According to HSE06, CuK2MnS4 (Fddd, orthorhombic) has a theoretical energy gap of 0.9 eV.

Measurements on As2CdGe (I-42d) find a band gap of 0.53 eV (chalcopyrite, 298 K). At the r2SCAN level, chalcopyrite As2CdGe shows a theoretical energy gap of 0.1 eV.

According to HSE06, Cs2SnTe5 (I4/mcm) has a theoretical energy gap of 1.2 eV.

According to HSEsol, C3Mg2N6Zn (C2/m, monoclinic) has a theoretical energy gap of 4.3 eV.

At the HSE06 level, NaO7P2Tm (C2, monoclinic) (remark: 4f levels left out) shows a theoretical energy gap of 7.4 eV.

According to HSE06, PtSe (R3m, rhombohedral) (+3% biaxial strain in the (0001) plane) has a theoretical energy gap of 0.0 eV.

According to HSE06, BaBr8PbSr2 (Pmmm, orthorhombic) has a theoretical energy gap of 4.6 eV.

At the r²SCAN+rVV10 level, C40H20F8N4O8 (P-1, triclinic) shows a theoretical energy gap of 2.5 eV.

At the HSE06 level, a slab model of the (100) surface of Fe5Pd2Pt5 (about 12 Å thick (on the ordered crystal's own axes)) shows a theoretical energy gap of 0.0 eV.

According to HSE06, PrMn2Si2 (I4/mmm) has a theoretical energy gap of 0.0 eV.

According to HSE06, Br6Cl2HgNa6 (Fm-3m, cubic) has a theoretical energy gap of 3.1 eV.

At the HSE06 level, Ba2Eu2O8PtZn (Pnma, orthorhombic) shows a theoretical energy gap of 2.8 eV.

According to CAM-B3LYP, RbLiMgS2 (I-4m2) has a theoretical energy gap of 7.2 eV.

According to r²SCAN+rVV10, Al2BiNdO6 (R3, rhombohedral) (remark: 4f levels left out) has a theoretical energy gap of 3.6 eV.

According to HSE06, K4P2Zn (R-3m, rhombohedral) has a theoretical energy gap of 1.7 eV.

According to HSE06, BaPbCd2F8 (I-4m2) has a theoretical energy gap of 5.3 eV.

At the r2SCAN level, Ba3MgSi8 (R32) shows a theoretical energy gap of 0.0 eV.

According to ωB97X, AlGa3P2As2 (R3m) has a theoretical energy gap of 6.7 eV.

According to r2SCAN, the (11-20) face of CoCu2Ni3 (P3m1, trigonal) (4.9 Å film) has a theoretical energy gap of 0.0 eV.

At the HSE06 level, Ag6BaSe4 (P-6m2, hexagonal) shows a theoretical energy gap of 0.0 eV.

At the HSE06 level, AsBa4BiO (Cmcm, orthorhombic) shows a theoretical energy gap of 1.1 eV.

At the HSEsol level, Cu4In2SbSn (Pm, monoclinic) shows a theoretical energy gap of 0.0 eV.

In experiments on KO3Ta (Pm-3m), the band gap is 3.5 eV (powder, diffuse reflectance). At the optB86b-vdW level, KO3Ta (R-3, rhombohedral) shows a theoretical energy gap of 4.6 eV.

At the GW (G0W0 from r²SCAN) level, Y4LaIn3O12 (P-1) shows a theoretical energy gap of 4.4 eV.